First-principles data

Mg2BaAs2 in Fddd, No. 70 was studied in DFT-HSE06, where its calculated smallest direct gap equals 1.468 eV.
Within HSE03, the (010) surface of ZnCd2SeTe2 in Cm, No. 8 (8.8-Å-thick slab) is found to have a calculated smallest direct gap of 2.164 eV.
ordered RbPt2Se0.5S2.5 in Cm, No. 8 was studied in DFT-HSE06, where its calculated smallest direct gap equals 2.170 eV.
GaAl2N3 in R3, No. 146 was studied in optB88-vdW, where its calculated smallest direct gap equals 3.249 eV. When GaAl2N3 (alloy, P63mc) is measured, the band gap is 4.87 eV (film, optical transmittance and reflectance).